First-principles data

Formula	Symmetry	Case	Functional	Remark	Result	observed
trirutile iron tellurate	-	neutral vacant tellurium site, tellurium chemical potential at its upper limit	r2SCAN+U	-	defect formation energy 10.26 eV	-
β-potassium carbonate	-	lithium in an interstitial position	r2SCAN with HSE06 band edges	further charges may be stable	N_unpaired (q = +1) 0.00; N_unpaired (q = 0) 1	-
Ga3InPAs3	R3m, No. 160	uniaxially strained by +3% along [1-100]	DFT-PBEsol	-	E_strain 6.408 meV atom⁻¹; applied uniaxial stress (σ > 0 for tension) 2.947 GPa	-
CdK2GeTe4	I-42m, No. 121	-	r2SCAN+rVV10	-	Vzz at the Ge nucleus -0.61 ×10²¹ V/m²; EFG asymmetry parameter η at the Ge site 0.00; magnitude of the Ge quadrupole coupling constant 2.89 MHz; highest NQR transition frequency for Ge 0.481 MHz; Vzz at the Te nucleus 51.1 ×10²¹ V/m²; EFG asymmetry parameter η at the Te site 0.61	-
rutile nickel fluoride	P4_2/mnm, No. 136	-	r2SCAN+U	-	mean atomic volume 11.1 Å³ per atom	volume 11.12 Å³/atom (diffraction)
NiTiSnSe3	P21/m	-	r2SCAN+rVV10	-	Ni 3d electron count per atom (filled states) 8.9; occupied Ni 3d band center relative to the Fermi level -1.91 eV; Ti 3d electron count per atom (filled states) 2.7; occupied Ti 3d band center relative to the Fermi level -3.04 eV; Sn 5s electron count per atom (filled states) 1.9; occupied Sn 5s band center relative to the Fermi level -6.49 eV	-
Nb-W-Ta compound Nb2W3Ta4	P-3m1, No. 164	-	AM05	doubtful: it includes the strain energy of another functional's geometry	enthalpy of formation -0.04 eV atom⁻¹	-
YScO3	Pnma	interstitial Y	DFT-HSE06	-	ε(-2/-1) − Ev 5.77 eV; Ec − ε(-2/-1) 0.56 eV	-
InGeNbO6	P4_2nm, No. 102	-	DFT-r2SCAN	-	elastic stiffness constant C11 283 GPa; elastic stiffness constant C12 181 GPa; elastic stiffness constant C13 154 GPa; elastic stiffness constant C33 452 GPa; elastic stiffness constant C44 85.2 GPa; elastic stiffness constant C66 209 GPa	-
zirconium gold antimonide Zr5AuSb3	P6_3/mcm, No. 193	121Sb Mössbauer spectrum	DFT-r2SCAN	-	antimony isomer shift referenced to InSb 1.92 mm/s; Sb quadrupole coupling constant -1.61 mm/s; Vzz at the Sb nucleus 3.67 ×10²¹ V/m²; EFG asymmetry parameter η at the Sb site 0.58	-
BaLaCuTe2Se	Cmcm	-	DFT-HSE06	-	high-frequency dielectric constant 7.23; index of refraction (n) 2.69; birefringence 0.093; normal-incidence reflectivity from ε∞ 0.210; clamped-ion polarisability 29.7 Å³ per formula unit	-
MnGe6Se8	R-3, No. 148	-	r2SCAN+rVV10	-	net spin moment 0.20 Bohr magnetons per atom	-
SrLa2ZrO6	R3	neutral Sr-on-La antisite (site 1 of 2), 70-atom cell	DFT-PBEsol	doubtful: the moment doesn't fit the electron count, so bands are partly filled on this k-mesh	computed maximum gap around the Fermi energy 4.144 eV; computed electronic gap between occupied and empty levels 0.000 eV	-
PbZrO3 (001) grown on BaZnOS (010)	-	-	r2SCAN+rVV10 with HSE06 band edges	-	valence band discontinuity ΔEv (positive if higher in PbZrO3) -0.330 eV; conduction band discontinuity ΔEc (positive if higher in PbZrO3) -0.175 eV	-
Fe2Ni6Au	C2/m	-	r2SCAN+SOC	-	orbital moment μL of Au for b-axis magnetisation 0.034 μB	-
ruthenium nickel silicide RuNi3Si2	P4mm, No. 99	-	mBEEF	-	computed energy band gap 0.00 eV	-
1L-Bi2Se3 supported on Re (10-10)	-	-	r2SCAN+rVV10	the sheet didn't stay whole	work of separation without relaxation 4.39 J/m^2; monolayer–substrate separation 1.75 Å; WF of the contact 4.82 eV; change in E_vac after adding the 2D layer 0.312 eV	-
AgBaAsSe3	C2/m, No. 12	-	r2SCAN+rVV10 shifted to the HSE06 gap	-	principal index of refraction at λ = 589 nm with vibration direction 25° from c 3.10; refractive index along the b axis at 589 nm 3.11; refractive index at 589 nm for light polarized at 49° to a 3.51	-
MgZnPdO4	Imma	-	DFT-r2SCAN	-	mean atomic volume 10.8 Å³ per atom	-
Pd2Pt8Zn	C2/m	-	DFT-r2SCAN	-	mean atomic volume 15.0 Å³ per atom	-
Na3LiP2O7	C2221	-	DFT-r2SCAN	-	electron Fröhlich parameter αe 3.91; polaron binding energy for electrons 196 meV; effective mass of the electron polaron 1.3 m₀; Fröhlich coupling constant α for holes 14.6; average ħω_LO 47 meV	-
CsKCl2O8	R-3m, No. 166	-	DFT-r2SCAN	-	average Bader charge of Cs 0.94 e; average Bader charge of K 0.91 e; average Bader charge of Cl 3.32 e; average Bader charge of O -1.06 e	-
yttrium hafnium oxide Y2HfO5	Pnma, No. 62	-	DFT-r2SCAN	-	rms vibrational amplitude of yttrium along a single axis at T = 0 K 0.038 Å; rms vibrational amplitude of hafnium along a single axis at T = 0 K 0.028 Å; rms vibrational amplitude of oxygen along a single axis at T = 0 K 0.058 Å	-
BaSr6Mg	Amm2	-	DFT-r2SCAN	-	shear modulus 5.3 GPa; Young's modulus 13.9 GPa; Poisson coefficient 0.31; ρ 2.72 g cm⁻³; incompressibility K 12.0 GPa; elastic anisotropy index Aᵁ 11	-
V3O5F	Pmn2_1, No. 31	-	r2SCAN+U	-	Vzz at the F nucleus -8.06 ×10²¹ V/m²; EFG asymmetry parameter η at the F site 0.63	-
CDW phase of 1T-titanium diselenide	-	two-dimensional crystal, 1 monolayer	rev-vdW-DF2	doubtful: the gap is so narrow that the bands may be crossed or inverted	computed direct gap Eg,dir 0.065 eV	TiSe2 (P-3c1): band gap 0.11 eV (film, 2 layers, 10 K, ARPES)
lithium thioantimonate	P-43m, No. 215	biaxially strained by -0.5% in the (001) plane	HISS	-	computed direct gap Eg,dir 2.954 eV	-
Magnéli phase Ti9O17	-	-	r2SCAN+U	-	antiferromagnetic transition temperature 15 K; molecular-field ordering temperature 35 K; Weiss temperature -21 K; spin-wave bandwidth 21 meV; maximum spin-wave velocity 7.6 km/s; lowest spin-wave speed c_min 3.6 km/s	-
NaScSiO4	Pnma	-	DFT-r2SCAN	-	computed energy band gap 5.07 eV	-
CaZn2As2 (0001) grown on InN (0001)A	-	-	r2SCAN+rVV10 with HSE06 band edges	-	valence band discontinuity ΔEv (positive if higher in CaZn2As2) 1.07 eV; conduction band discontinuity ΔEc (positive if higher in CaZn2As2) 1.59 eV	-
amorphous Al3O3N	-	O on N's site, mean over sites	DFT-HSE06	this method missed its lab check in oxides; a learned potential made the glass; only 1 of 6 sites gave a value	vertical level position in the gap measured from EV, charge change -1 to 0 2.29 eV; vertical CTL (-1 → 0) depth from the CBM 2.48 eV	-
calcium bismuth vanadium oxide CaBi6V4O20	P-1, No. 2	-	DFT-r2SCAN	-	electron effective mass along a direction 11° from [10−1] 2.0 m₀; electron effective mass along a direction 27° from [111] 4.8 m₀; electron effective mass along a direction 12° from [1−11] 5.4 m₀	-